Computed values

C₁₃H₁₄Cl₂N₂Pb in No. 11; r2SCAN+rVV10; gap slope with pressure -136 meV/GPa; calculated gap slope with log volume 2.02 eV; calculated least direct gap slope with log volume 1.90 eV; hydrostatic bulk modulus 14.8 GPa
AgZr₂TeO₈ in No. 12; r²SCAN; nearest neighbours (Te–O) 1.90 Å; nearest neighbours (Zr–O) 2.05 Å; nearest neighbours (Ag–O) 2.09 Å
(110)-oriented clinopyroxene ZnSiO₃ surface, top layer O (out of SiO₂), then SiO (out of SiO₂) and O; r²SCAN; surface energy 1.15 J/m²
chalcopyrite ZnSnN₂, V_N⁰, nitrogen chemical potential at its upper limit; r²SCAN; formation energy 0.67 eV
La₂RhPd₃Sn₄ in No. 115; r²SCAN; formation energy -0.84 eV per atom
(110)-oriented pyroxene CaZnGe₂O₆ surface, top layer GeO₂, then O; r²SCAN; calculated gap at face 2.64 eV
BiTiS₂ in No. 156; r2SCAN+rVV10; interband ε2 (0.5 eV) 57; interband ε2 (0.75 eV) 31; interband ε2 (1 eV) 19; interband ε2 (1.25 eV) 14; interband ε2 (1.5 eV) 13; interband ε2 (2 eV) 9.1
InS in No. 160; HSEsol; calculated smallest direct gap 1.565 eV [lab value: InS (orthorhombic, Pnnm): smallest direct gap 2.58 eV (single crystal, 10 K, optical absorption)]
Cs3RbBr4 in Cmmm; r2SCAN+rVV10 shifted to the HSE06 gap; onset of direct absorption at 1 per μm 5.54 eV; calculated onset above band gap 0.02 eV; onset of direct absorption at 10 per μm 6.18 eV; direct absorption at 589 nm 0.00 per μm; efficiency of an ideal solar cell 0.5 μm thick by direct absorption 0.0 %
Y₅Sc₂S₈ in No. 71; r²SCAN; net magnetic moment 0.00 μB per atom
MgHg₂S₃ in No. 36; HSE06; electronic permittivity 5.78; refractive index 2.40; birefringence 0.029; reflectance below the gap 0.170; electronic polarisability 21.6 Å³ per formula unit
tetragonal SnO; r2SCAN+rVV10; mean on site force constant (Sn) 160 N/m; mean on site force constant (O) 138 N/m